Calculations on Sc4Se2S (Cmmm, No. 65) with r²SCAN yield a reflectance at 450 nm of 40 %, a reflectance at 550 nm of 52 %, a reflectance at 633 nm of 60 % and a reflectance at 650 nm of 59 %.

Calculations on CdMnInCl5 (C2/c) with r2SCAN+U+rVV10 shifted to the HSE06 gap yield an E_onset (direct absorption, α = 1/μm) of 4.13 eV, a theoretical absorption onset relative to the band gap of 0.30 eV, an E_onset (direct absorption, α = 10/μm) of 4.81 eV, a direct absorption coefficient at 589 nm of 0.00 per μm and an ideal solar conversion efficiency of a 0.5 micron thick PV cell without phonon-assisted absorption of 0.0 %.

With HSE, we obtain for antisite zinc on the copper sublattice in CuZn2InSe4 (I-42m, No. 121) an ε(0/1+) − Ev of 1.42 eV and a donor ionization energy (0/1+) of 0.01 eV.

With r²SCAN, we obtain for a BaBiPdNbO6(0001) slab (R3, No. 146) a surface formation energy of 0.59 J/m².

Calculations on G-phase MnAl12 (-0.75% uniaxial strain along [111]) with r²SCAN yield a cell parameter a of 7.395 Å, a density ρ of 3.111 g/cc, a nearest-neighbor distance averaged over all atoms of 2.637 Å, a shortest Al–X distance (X in the first shell) of 2.630 Å, a d_max from Al to its first coordination shell of 2.887 Å and an average transverse strain of 0.144 %. In experiments on unstrained MnAl12 (1/0 cubic approximant, Im-3), a = 7.5 Å.

With r²SCAN, we obtain for LaNi2 (P6/mmm, No. 191) a mean atomic volume of 19.1 Å³ per atom. In experiments on LaNi2 (Fd-3m), the volume is 16.56 Å³/atom (diffraction).

With r²SCAN, we obtain for TiV4Mn5 (P4/mmm, No. 123) a saturation magnetisation μ_0M_s of 0.13 T and a degree of spin polarisation at the Fermi energy of -14 %.

With HSE06 + SOC, we obtain for mobile holes (h⁺) in CsSH (cesium hydrosulfide) (I4/m, No. 87) a thermopower at 900 K for a doping level of 1e+18 cm⁻³ of 826 uV/K, a thermopower at 900 K for a doping level of 1e+19 cm⁻³ of 627 uV/K, a thermopower at 900 K for a doping level of 1e+20 cm⁻³ of 430 uV/K and a thermopower at 900 K for a doping level of 1e+21 cm⁻³ of 243 uV/K.